crystal & space group & system & functional & remark & result & experiment \\
\hline
enargite Cu$_3$AsS$_4$ & - & Sb$_\text{S}$ defect (site 2 of 3), 1 in 16 & r2SCAN meta-GGA & - & cell parameter a 7.395 angstrom; cell parameter along the b axis 6.467 angstrom; unit cell dimension c 6.211 angstrom; average nearest-neighbor distance at the 4-coordinate dopant site 2.517 angstrom; relative change in volume per atom 2.602 % & - \\
BiO(NO$_3$) & Aem2, no. 39 & (100) slab & r2SCAN+rVV10 & - & specific surface energy 0.17 J/m2 & - \\
Hg11Ga4P4Cl16 & C2/m & - & r2SCAN+rVV10 & - & E$_f$ -0.88 eV/atom & - \\
TlAlSiO$_4$ & Pnma, no. 62 & - & r2SCAN meta-GGA & - & bulk-to-shear modulus ratio 1.85; longitudinal speed of sound 4.61 km/s; S-wave velocity V$_S$ 2.58 km/s; mean acoustic wave velocity 2.88 km/s; Debye characteristic temperature 347 K; minimum phonon thermal conductivity 0.89 W/m-K & - \\
CsFeP$_2$O$_7$ & P2$_1$/c, no. 14 & - & r2SCAN+U & - & electron effective mass 32.00 m_0 & - \\
orthorhombic LaFeO3 & Pnma & (100) surface, ending in 2 O over La, from the bulk band edges & HSE06 hybrid DFT & - & surface ionization potential (IP) 6.50 eV & - \\
huntite-type CeSc$_3$(BO$_3$)$_4$ & - & - & r2SCAN+U & - & dω/dP of the highest-frequency phonon 5.3 cm-1/GPa; Grüneisen parameter γ$_i$ of the highest-wavenumber mode 0.63; minimum phonon Gruneisen parameter with a low-frequency cutoff of 50 cm-1 -1.9; bulk modulus 154 GPa & - \\
BaFeN$_3$ & Cmcm, no. 63 & - & r2SCAN meta-GGA & - & electron effective mass 1.20 m_0 & - \\
SrLaAuTe$_3$ & Pnma, no. 62 & - & r2SCAN+rVV10 & - & mean atoms-in-molecules (AIM) basin volume for Sr 20.8 Å^3; mean atoms-in-molecules (AIM) basin volume for La 22.6 Å^3; mean atoms-in-molecules (AIM) basin volume for Au 26.8 Å^3; mean atoms-in-molecules (AIM) basin volume for Te 40.9 Å^3 & - \\
BaP$_2$O$_6$ & P-31m, no. 162 & on the lattice of RaP2O6 & r2SCAN meta-GGA & - & lowest zone-center optical phonon frequency (negative if imaginary) 88.98 cm-1; average high-frequency dielectric constant 3.069; orientationally averaged refractive index in the long-wavelength limit 1.752; birefringence (n$_e$ − n$_o$) 0.015 & unstrained BaP2O6 (amorphous): refractive index 1.5899 (at 546.06 nm, melt-quenched glass) \\
ZnSe(110) contacted by TiAl & - & - & r2SCAN with HSE06 band edges & this method failed a lab check: a barrier's change between two contacts on one III–V crystal; this method failed a lab check: a barrier's change between two nitrides or other such compounds on Si or Ge & barrier height Φ$_{Bn}$ 0.67 eV; barrier height Φ$_{Bp}$ 1.62 eV & - \\
MgAg$_2$SnTe$_4$ & I-4, no. 82 & +1.2% uniaxial strain along [100] & MACE-MPA-0 (machine-learned potential) & - & lowest zone-center optical phonon frequency (negative if imaginary) 30.91 cm-1 & - \\
Ta2AlC MAX phase & P63/mmc & - & RPBE & - & shear modulus (isotropic average) 120 GPa; isotropic modulus of elasticity E 297 GPa; Poisson's ratio of a randomly oriented polycrystal 0.236; elastic stiffness coefficient c$_{11}$ 330 GPa; elastic stiffness coefficient c$_{12}$ 112 GPa; elastic stiffness coefficient c$_{13}$ 122 GPa & shear modulus 121 GPa (211 MAX phase), Young's modulus 292 GPa (polycrystal, experiment), Poisson's ratio 0.2 (211 MAX phase) \\
TmOs2Si2 & I4/mmm & - & r2SCAN meta-GGA & - & density of states at the Fermi level with spin-orbit coupling 0.54 per eV per atom & - \\
Li$_2$NiCr(PO$_4$)$_2$ & P2$_1$/m, no. 11 & - & r2SCAN+U & - & hull distance 56 meV atom⁻¹; crystallographic density D$_x$ 3.65 g/cm³ & - \\
Mg$_3$Pt$_5$ & Pbam, no. 55 & - & r2SCAN meta-GGA & - & color coordinate L* 84; CIE 1976 a* coordinate -1; color parameter b* 3; CIELAB chroma C* 3 & - \\
Cu$_5$WSi$_4$ & P4/mmm, no. 123 & - & r2SCAN meta-GGA & - & volume per atom 12.9 Å³ per atom & - \\
BaNi(PO$_4$)$_2$ & P-3, no. 147 & at 300 K & r2SCAN+U & - & median speed of heat-carrying phonons along the lowest-κ direction 2.3 km/s; median heat-carrier lifetime in the least thermally conductive direction 10 ps & - \\
Mg2TiO4 & Pbam & - & r2SCAN shifted to the HSE06 gap & - & refractive index for 589 nm light polarised parallel to the a-axis 1.95; n$_b$(589 nm) 2.03; refractive index for 589 nm light polarised parallel to the c-axis 2.09 & Mg2TiO4 (cubic, Fd-3m): refractive index 1.959 (at 589 nm) \\
Ru$_{2}$K$_{3}$RbO$_{8}$ & P$\bar{3}$m1 & - & r2SCAN meta-GGA & - & hull distance 67 meV atom⁻¹; E$_{coh}$ per atom 4.19 eV/atom; crystallographic density D$_x$ 3.24 g/cm³ & - \\
Ca4Sn4Te7Se & I4mm & - & r2SCAN+rVV10 & - & crystallographic density D$_x$ 5.32 g/cm³; energy relative to competing phases 39 meV atom⁻¹; E$_{coh}$ per atom 3.80 eV/atom & - \\
amorphous Ge24Se50Te26 & - & - & r2SCAN+rVV10 & a learned potential made the glass & average Born effective charge of Ge 2.40 e; average Born effective charge of Se -1.21 e; average Born effective charge of Te 0.11 e & - \\
NaCl(100) (Fm-3m) deposited on Ta$_3$N$_5$(001) (Cmcm) & - & - & r2SCAN+rVV10 with HSE06 band edges & - & valence band step from Ta$_3$N$_5$ to NaCl -2.51 eV; conduction band step from Ta$_3$N$_5$ to NaCl 1.94 eV & - \\
V$_6$Mo$_3$ZnSn$_2$ & Immm, no. 71 & - & MACE-MPA-0 (machine-learned potential) & without LO-TO splitting & maximum zone-center phonon frequency (no LO-TO splitting) 262 cm-1 & - \\
4H-SiC & - & Be$_\text{Si}$ defect, site 2b at 1/3 2/3 0.25, in the growth that favours it most & r2SCAN with HSE06 band edges & further charges may be stable & formation energy for E$_F$ in the middle of the band gap 2.63 eV & - \\
FePdAgAu & P4mm, no. 99 & - & r2SCAN meta-GGA & - & interband contribution to ε$_2$ at 3 eV 11; interband contribution to ε$_2$ at 5 eV 5.0 & - \\
α-K$_2$Hg$_3$Ge$_2$S$_8$ & - & - & r2SCAN+rVV10 & - & second-order elastic constant C$_{11}$ 48.6 GPa; second-order elastic constant C$_{12}$ 14.8 GPa; second-order elastic constant C$_{13}$ 14.0 GPa; second-order elastic constant C$_{22}$ 43.1 GPa; second-order elastic constant C$_{23}$ 18.7 GPa; second-order elastic constant C$_{33}$ 29.9 GPa & - \\
MgZn$_7$Ga$_{12}$ & R-3, no. 148 & - & r2SCAN meta-GGA & - & ε$_1$ at 633 nm -41; imaginary part of the dielectric constant at a wavelength of 633 nm 29 & - \\
KCaH3 & Pnma & - & r2SCAN meta-GGA & - & electron effective mass m$_e$* along the c direction 0.50 m_0; electron effective mass along the a axis 0.53 m_0; effective electron mass in the b direction 0.88 m_0 & - \\
ZrPd & Cmcm, no. 63 & - & r2SCAN+rVV10 & - & E$_f$ -0.67 eV/atom & ZrPd (Cm): formation enthalpy -122.6 kJ/mol (high-temperature mixing calorimetry at 1400 K) \\
La$_5$Pt$_4$Au & Immm, no. 71 & - & r2SCAN meta-GGA & - & second-order elastic constant C$_{11}$ 113 GPa; second-order elastic constant C$_{12}$ 43.8 GPa; second-order elastic constant C$_{13}$ 69.4 GPa; second-order elastic constant C$_{22}$ 135 GPa; second-order elastic constant C$_{23}$ 43.7 GPa; second-order elastic constant C$_{33}$ 111 GPa & - \\
K$_3$Sr$_2$TcO$_6$ & C2/m, no. 12 & - & r2SCAN meta-GGA & - & hull distance 24 meV atom⁻¹; E$_{coh}$ per atom 4.57 eV/atom; crystallographic density D$_x$ 4.19 g/cm³ & - \\